compound & space group & system & theory & remark & result & lab value \\
\hline
trigonal LaZnGeH & P3m1, no. 156 & - & HSE06 & - & atomic volume 17 Å3/atom & - \\
rhombohedral GeP$_{2}$Se$_{6}$ & R3, no. 146 & conduction electrons & r2SCAN+SOC & The undoped crystal's own electrons and holes change the coefficient by 10 μV/K or more up to 10¹⁸ per cm³ at 600 K and up to 10¹⁹ at 900 K, and the second set's often at heavier doping and lower temperature too. Those values hang on the gap, and on giving electrons and holes the same relaxation time. r2SCAN usually makes a gap too narrow. HSE06 gives these bands a gap of 1.01 eV & maximum power factor per unit relaxation time (PF/τ) for Seebeck magnitudes ≥ 100 μV/K at 300 K 1.8 ×10¹⁰ W/(m K² s) & - \\
monoclinic GdNbO$_{4}$ & P2/c, no. 13 & calculated at 300 K & r2SCAN & - & lattice thermal conductivity κ$_{L}$ 6.5 W/(m·K); lattice thermal conductivity without isotope scattering 6.5 W/(m·K); lattice thermal conductivity including grain-boundary scattering (100 nm grains) 4.5 W/(m·K); lattice component of thermal diffusivity 2.6 mm²/s; C$_{V}$ per unit volume 2.53 MJ/(m³ K); heat-capacity-weighted relative anharmonic linewidth (% of phonon frequency) 2.1 & - \\
GdSb3O9 & P21/m & - & r2SCAN & - & number of 5d electrons per gadolinium atom in filled states 1.1; occupied Gd 5d band center relative to the valence band maximum -3.34 eV; number of 4f electrons per gadolinium atom in filled states 7.1; occupied Gd 4f band center relative to the valence band maximum -2.95 eV; number of 5s electrons per antimony atom in filled states 0.7; occupied Sb 5s band center relative to the valence band maximum -8.43 eV & - \\
TaNbRhPt & Pmmm & - & r2SCAN & - & lightness in the CIE L*a*b* color space 83; colour parameter a* -2; CIE b* 4; chroma C* 4 & - \\
monoclinic Pb$_{2}$MnReO$_{6}$ & C2/m, no. 12 & - & r2SCAN+U & - & calculated band-gap energy 0.0 eV & - \\
rhombohedral LiRhF$_{6}$ & R$\bar{3}$, no. 148 & - & BLYP & doubtful: it includes the strain energy of another functional's geometry & enthalpy of formation -1.9 eV/atom & - \\
tetragonal MgHg$_{2}$ZnTe$_{4}$ & I$\bar{4}$2m, no. 121 & temperature: 300 & r2SCAN+rVV10 & - & lattice thermal conductivity along the most conductive direction at 300 K (BTE, r2SCAN) 1.22 W/(m·K); κ$_{L}$ (avg., isotopically pure, 300 K, r2SCAN-BTE) 1.06 W/(m·K); relative weight of four-phonon processes in the scattering of heat-conducting phonons at 300 K (r2SCAN Boltzmann transport) 33.4 %; κ-weighted median phonon MFP (r2SCAN, BTE, 300 K) 11.3 nm; r2SCAN phonon thermal conductivity in the a direction at 300 K from Boltzmann transport theory 1.22 W/(m·K); κ$_{L}$ along b at 300 K (r2SCAN, phonon BTE) 1.22 W/(m·K) & - \\
tetragonal Fe$_{4}$Pt$_{6}$CoNi & P4/mmm, no. 123 & 8 GPa & PBEsol+DMFT & - & largest long-lived d-shell local moment in the paramagnetic state 2.425 Bohr magnetons; maximum instantaneous local moment of a d shell 2.722 Bohr magnetons & - \\
cubic TaN(100) on top of K$_{2}$UO$_{4}$(001) & - & - & r2SCAN+rVV10 with HSE06 band edges & this method failed a lab check: a barrier's change between two metals on one substrate & Schottky barrier Φ$_{n}$ 0.67 eV; Schottky barrier Φ$_{p}$ 2.62 eV & - \\
triclinic C$_{2}$H$_{15}$MgNO$_{11}$S & P$\bar{1}$, no. 2 & - & HSE06 & - & calculated band-gap energy 7.3 eV & - \\
tetragonal HfCuP$_{2}$ & P4/nmm, no. 129 & - & r2SCAN & - & mean Hf Bader volume 12.6 Å³; mean Cu Bader volume 11.2 Å³; mean P Bader volume 17.6 Å³ & - \\
monoclinic CsCd(SCN)$_{3}$ & P2$_{1}$/c, no. 14 & - & r2SCAN & - & calculated direct band gap deformation potential ∂E$_{g}$,dir/∂ln V -2.34 eV; bulk modulus B 11.2 GPa & - \\
orthorhombic La$_{3}$Pd$_{2}$Pt$_{2}$Ge$_{4}$ & Immm, no. 71 & - & r2SCAN & - & unscreened free-carrier plasma energy ħω_p 3.53 eV; minimum unscreened plasma energy over polarizations 2.95 eV; energy of the lowest plasmon mode 12.78 eV; solar absorptance α$_{s}$ (opaque) 48 %; T$_{lum}$ (film thickness 10 nm) 43 %; hyperbolic window width 0.00 eV & - \\
monoclinic InGaZnO$_{4}$ & P2/m, no. 10 & complex of a Zn-on-Ga antisite and substitutional Si on the Ga site, modeled as an ordered alloy & r2SCAN & - & (+1/0) level relative to the valence band maximum -0.07 eV & - \\
monoclinic TaS$_{5}$ & P2$_{1}$/m, no. 11 & - & r2SCAN+rVV10 & - & calculated E$_{g}$ (with SOC) 0.00 eV & - \\
orthorhombic Bi$_{2}$ZrO$_{5}$ & Pnma, no. 62 & - & r2SCAN & - & atomic volume 13 Å3/atom & - \\
monoclinic Cs$_{2}$NiRhS$_{4}$ & P2/m, no. 10 & 1/1 SL & HISS & - & N(E) within ~0.4 eV of E$_{F}$ 0.056 states/eV per atom; electron spin polarization in an energy window around E$_{F}$ 92.59 %; maximum atom-resolved spin moment 1.530 Bohr magnetons & - \\
monoclinic BaBiO$_{3}$ & C2/m, no. 12 & - & HSE06 & without LO-TO splitting & highest-frequency Γ mode without LO–TO splitting 574 cm⁻¹ & highest zone-centre phonon = 570 cm⁻¹ (monoclinic distorted perovskite, Raman scattering) \\
Ba2Mn(PO4)2 & P21/c & - & r2SCAN+U & - & total magnetic moment per atom 0.0 μB/atom & - \\
monoclinic MgCdGe$_{4}$ & P2/m, no. 10 & - & LDA & - & atomic volume 21 Å3/atom & - \\
monoclinic YAgS$_{2}$ & C2, no. 5 & - & r2SCAN & - & calculated minimum direct band gap 2.576 eV & - \\
tetragonal Cu$_{2}$InBS$_{4}$ & I$\bar{4}$, no. 82 & - & r2SCAN & - & wavenumber ν̃ of the most intense IR line 583 cm⁻¹; intensity of the strongest infrared line 1130 km/mol; summed IR intensity ΣI_IR 2402 km/mol; highest polar longitudinal optical phonon frequency 606 cm⁻¹ & - \\
tetragonal RbSn$_{2}$Br$_{5}$ & I4/mcm, no. 140 & hole-type charge carriers & r2SCAN+SOC & - & peak thermoelectric power factor per relaxation time at 300 K 13 ×10¹⁰ W/(m K² s); peak thermoelectric power factor per relaxation time at 600 K 21 ×10¹⁰ W/(m K² s); peak thermoelectric power factor per relaxation time at 900 K 22 ×10¹⁰ W/(m K² s) & - \\
orthorhombic CaY$_{2}$ & Cmcm, no. 63 & - & r2SCAN & - & average partial charge on calcium by Bader partitioning 1.00 e; average partial charge on yttrium by Bader partitioning -0.50 e & - \\
Ag6Cl5F & C2/m & - & r2SCAN & - & average partial charge on silver by Bader partitioning 0.64 e; average partial charge on chlorine by Bader partitioning -0.61 e; average partial charge on fluorine by Bader partitioning -0.78 e & - \\
BeCdSn2As4 & I-4 & - & PBEsol+D3(BJ) & doubtful: it includes the strain energy of another functional's geometry & enthalpy of formation -0.1 eV/atom & - \\
Na5MoO4N & Cmcm & holes & r2SCAN+SOC & The holes are so heavy that they may hop rather than move in bands, which the calculation assumes & absolute Seebeck coefficient S(T = 300 K) at doping level N = 1e+18 cm⁻³ 751 uV/K; absolute Seebeck coefficient S(T = 300 K) at doping level N = 1e+19 cm⁻³ 553 uV/K; absolute Seebeck coefficient S(T = 300 K) at doping level N = 1e+20 cm⁻³ 356 uV/K; absolute Seebeck coefficient S(T = 300 K) at doping level N = 1e+21 cm⁻³ 172 uV/K & - \\
monoclinic Nb$_{3}$MoSe$_{8}$ & Pm, no. 6 & - & PBEsol with the coupling to phonons & - & Sommerfeld coefficient 43.59 mJ/(mol K²) & - \\
monoclinic Ca$_{3}$ZnPu$_{2}$N$_{6}$ & C2/m, no. 12 & - & r2SCAN & - & electron effective mass for density of states calculations 10 m_0; electron effective density of states (Nc) at 300 K 8e+20 per cm³; energy offset of the next same-spin conduction band 0.01 eV; hole effective mass m$_{p}$* 3.3 m_0; hole DOS effective mass 7.8 m_0; N$_{v}$ at 300 K 5.5e+20 per cm³ & - \\
post-perovskite MgSiO$_{3}$ & - & hole-type charge carriers & HSE06+SOC & - & absolute Seebeck coefficient S(T = 300 K) at doping level N = 1e+18 cm⁻³ 742 uV/K; absolute Seebeck coefficient S(T = 300 K) at doping level N = 1e+19 cm⁻³ 544 uV/K; absolute Seebeck coefficient S(T = 300 K) at doping level N = 1e+20 cm⁻³ 350 uV/K; absolute Seebeck coefficient S(T = 300 K) at doping level N = 1e+21 cm⁻³ 177 uV/K & - \\
orthorhombic BaGeSe$_{3}$ & Cmce, no. 64 & calculated at 300 K & r2SCAN+rVV10 & - & lattice thermal conductivity κ$_{L}$ of an individual 100 nm crystallite along the a axis 0.72 W/(m·K); lattice thermal conductivity along the b axis within a single 100 nm grain 0.44 W/(m·K); lattice thermal conductivity κ$_{L}$ of an individual 100 nm crystallite along the c axis 0.46 W/(m·K) & - \\